Task: estimate the r2SCAN result for YVCo3 (Pmmn).
Answer: mean atomic volume 15.3 A^3/atom

Task: estimate the r2SCAN result for La6FeCoSn2 (I4mm).
Answer: mean atomic volume 29.1 A^3/atom

Q: What does r2SCAN give for Ni4PtGa (Imma)?
A: The mean atomic volume is 11.9 A^3/atom.

Q: What does SevenNet-0 (machine-learned potential) give for HfSn₂SiO₈ (#71)?
A: The mean atomic volume is 11.5 A^3/atom.

Q: What does PET-MAD-S 1.6 (machine-learned potential) give for Nb₂Pt₂Ag₅Pd₃ (#8)?
A: The mean atomic volume is 16.4 A^3/atom.

Task: estimate the r2SCAN result for YbPd2Pt (P4/mmm) (-1.6% biaxial strain in the (001) plane) (remark: doubtful).
Answer: mean atomic volume 16.7 A^3/atom

Task: estimate the r2SCAN result for BaS₂ (#15).
Answer: mean atomic volume 29.8 A^3/atom
In experiments on BaS2 (C2/c), the volume is 29.04 Å³/atom (diffraction).

Task: estimate the r2SCAN result for ZnMnCr₄Se₈ (#216).
Answer: mean atomic volume 21.2 A^3/atom

Task: estimate the r2SCAN result for Ti₂Pt₂InSb (#122).
Answer: mean atomic volume 19.8 A^3/atom

Q: What does r²SCAN+rVV10 give for half-Heusler ScNiSb?
A: The mean atomic volume is 18.5 A^3/atom.

Task: estimate the r2SCAN result for LaZn₂AlSi (#44).
Answer: mean atomic volume 19.1 A^3/atom

Q: What does r²SCAN+U+rVV10 give for Rb2MoBr5Cl (Fmm2)?
A: The mean atomic volume is 31.1 A^3/atom.